Calculated properties

rock-salt lead telluride, +3.6% shear strain between [110] and [001]
functional: HSE06 hybrid DFT
theoretical E$_{g}$: 0.9 eV
observed: unstrained PbTe (Fm-3m): band gap = 0.29 eV (powder, diffuse reflectance)